r²SCANh run on InHfTaO6 in P-1 finished: atomic volume = 11.4 Å^3/atom
DFT (r2SCAN) run on CuAuAl2Te4 in I-42m finished: atomic volume = 28.6 Å^3/atom
DFT (r2SCAN) run on RbNaMoO4 in P2_1 finished: atomic volume = 18.6 Å^3/atom
r²SCAN+D3 run on SrCd2BrCl5 in P3m1 finished: atomic volume = 27.5 Å^3/atom
DFT (r2SCAN) run on Lu3ScTe6 in C2/m finished: atomic volume = 32.3 Å^3/atom
DFT (r2SCAN) run on LaZnPO in P4/nmm finished: atomic volume = 18.1 Å^3/atom
DFT (r2SCAN) run on rock-salt ZrN in Fm-3m, at a pressure of 5 GPa finished: atomic volume = 11.8 Å^3/atom; vs measured: ZrN (Fm-3m) at ambient pressure: volume 11.99 Å³/atom (diffraction)
r²SCAN+U run on SrCrO3 in P3_121 finished: atomic volume = 11.2 Å^3/atom
SevenNet-l3i5 (machine-learned potential) run on CuAu-ordered GaAlAs2 finished: atomic volume = 23.8 Å^3/atom
DFT (r2SCAN) run on TiO2 in C2/m finished: atomic volume = 12.5 Å^3/atom; vs measured: TiO2 (P42/mnm): volume 10.39 Å³/atom (300 K, diffraction)
r²SCAN+rVV10 run on Cs2Au2BrCl5 in I4mm finished: atomic volume = 29.9 Å^3/atom
DFT (PBE) run on FeHf2Ta3O12 in I-4m2 finished: atomic volume = 13.7 Å^3/atom
r²SCAN+D3(BJ) run on InSb finished: atomic volume = 34.5 Å^3/atom; vs measured: volume 33.98 Å³/atom (diffraction)
PET-OMAD-S (machine-learned potential) run on zinc-blende ZnS finished: atomic volume = 19.2 Å^3/atom; vs measured: volume 19.09 Å³/atom (diffraction)
DFT (PBE) run on C in Fd-3m, +2% (001) biaxial strain finished: atomic volume = 5.9 Å^3/atom; vs measured: unstrained C (Fd-3m): volume 5.67 Å³/atom (293 K, diffraction)
DFT (r2SCAN) run on beta-Cu3Sb finished: atomic volume = 14.7 Å^3/atom